r2SCAN+rVV10 gives YPdAlSi2 [I-4m2] a volume per atom of 16.9 A^3/atom.

r2SCAN+U gives cubic Al$_2$Mn$_3$O$_{12}$Si$_3$ [No. 230] a modulus of rigidity of 95 GPa and a Young's modulus of 242 GPa. In the lab, it shows a shear modulus of 96.3 GPa (Brillouin scattering).

r2SCAN predicts that rhombohedral CZr$_3$ [No. 166] has an electric field gradient (EFG) V$_{zz}$ at carbon nuclei of 0.21 ×10²¹ V/m² and an asymmetry parameter η of the C EFG tensor of 0.00.

HSE06 gives cubic HfO$_2$ (hafnium oxide) [No. 205] a calculated direct gap E$_g$,dir of 6.155 eV. Experiment gives HfO2 (phase not stated) a smallest direct gap of 5.9 eV.

r2SCAN+rVV10 gives triclinic (C$_{12}$H$_{14}$N$_2$)Br$_2$ [No. 2] a C 2p PDOS per atom integrated over occupied states of 2.7, an occupied C 2p band center relative to the valence band maximum of -5.48 eV, a H 1s PDOS per atom integrated over occupied states of 0.7, an occupied H 1s band center relative to the valence band maximum of -6.10 eV, a N 2p PDOS per atom integrated over occupied states of 2.5 and an occupied N 2p band center relative to the valence band maximum of -6.10 eV.

r2SCAN predicts that tetragonal CoMgSn [No. 129] (remark: doubtful) has a min. optical phonon freq. at Γ (imag. as negative) of 94.44 cm-1.

r2SCAN gives orthorhombic FePV [No. 62] a density of states at the Fermi energy of 0.24 per eV per atom.

r2SCAN with HSE06 band edges gives the PdH–GaN(10-10) interface (remark: this method failed its lab check) an electron Schottky barrier of 1.20 eV and a hole Schottky barrier of 1.95 eV.

r2SCAN gives tetragonal C$_5$Hf$_4$Zr [No. 87] a minimum hafnium–carbon bond distance d$_{min}$ of 2.31 angstrom and a minimum zirconium–carbon bond distance d$_{min}$ of 2.33 angstrom.

r2SCAN+rVV10 predicts that orthorhombic In$_2$Se$_4$Sr [No. 66] (at 600 K) has a wavenumber below which vibrational modes carry 50% of the heat current of 32 cm-1 and a wavenumber below which vibrational modes carry 90% of the heat current of 90 cm-1.

r2SCANh predicts that rhombohedral LaS$_2$Tl [No. 166] has a volume per atom of 29.4 A^3/atom.

HSE06 predicts that a (010)-oriented surface of orthorhombic CoCrF$_5$ [No. 71] (top layer F, then CoCrF$_3$, from the bulk band edges) has an E$_{vac}$ − E$_{CBM}$ of 3.16 eV.

r2SCAN with HSE06 band edges predicts that a H$_{\mathrm{i}}$ center in orthorhombic BCuSe$_2$ [No. 33] (in the growth that favours it most) has a formation energy (charge +1, Fermi level at VBM) of 1.37 eV and a formation energy (charge -1, Fermi level at VBM) of 2.30 eV.

PBEsol+DMFT predicts that a (100)-oriented surface of monoclinic Co$_3$Ru$_2$ [No. 12] (3.6 Å film) has a long-time d-shell moment in the paramagnet (maximum over sites) of 1.336 μ_B, a maximum equal-time d-shell moment of 1.807 μ_B and a mass enhancement factor of 3.071.

r2SCAN predicts that monoclinic Hf$_6$NP$_2$ [No. 12] has an electric field gradient (EFG) V$_{zz}$ at phosphorus nuclei of -2.69 ×10²¹ V/m², an asymmetry parameter η of the P EFG tensor of 0.60, an electric field gradient (EFG) V$_{zz}$ at nitrogen nuclei of 1.39 ×10²¹ V/m², an asymmetry parameter η of the N EFG tensor of 0.83, an abs(C$_Q$) for N of 0.687 MHz and a highest-frequency N NQR line of 0.658 MHz.

r2SCAN gives tetragonal Ca$_2$O$_4$Ti [No. 91] a calculated density of 3.37 g/cm^3, a signed distance to the hull of all other phases (positive above) of 60 meV atom⁻¹ and a cohesive energy E$_c$ of 6.21 eV atom⁻¹.